Table 7. First ionization energy of some elements
Element	IE (eV)
cesium	3.89
barium	5.21
lanthanum	5.58
cerium	5.54
praseodymium	5.47
neodymium	5.53
promethium	5.58
samarium	5.64
europium	5.67
gadolinium	6.15